Simulation summary

Formula, Space group, Functional, Result, expt.
ScTa2P6O21, P21/c, DFT (r2SCAN), magnetisation 0.028 T; spin polarisation at Fermi level 100 %, -
CrH2P3O10·2H2O, P2/c, r2SCAN+U+rVV10, magnetisation 0.16 T, -
ZnCo5Mn6, Cmmm, DFT (r2SCAN), magnetisation 2.14 T; spin polarisation at Fermi level 70 %, -
GaIn2Ca8, C2/m, DFT (r2SCAN), magnetisation 0.029 T; spin polarisation at Fermi level 65 %, -
cesium hexachlorotitanate(III), C2/c, r2SCAN+U+rVV10, magnetisation 0.036 T, -
CuY8Ge5, I-4, DFT (r2SCAN), magnetisation 0.029 T; spin polarisation at Fermi level 18 %, -
NiZr4Ge, P4/mcc, DFT (r2SCAN), magnetisation 0.029 T; spin polarisation at Fermi level -12 %, -
C4H10Cl4MoO2, Cc, r2SCAN+rVV10, magnetisation 0.090 T, -
V2OF5, Pc, r2SCAN+U, magnetisation 0.35 T, -
trivanadium heptaoxide, P1, r2SCAN+U+rVV10, magnetisation 0.028 T, -
Mn3GeC, I4/mcm, DFT (r2SCAN), magnetisation 0.21 T; spin polarisation at Fermi level 30 %, -
VCeSb3, Pbcm, r2SCAN+rVV10, magnetisation 0.041 T; spin polarisation at Fermi level 14 %, saturation moment per atom = 0.36 μB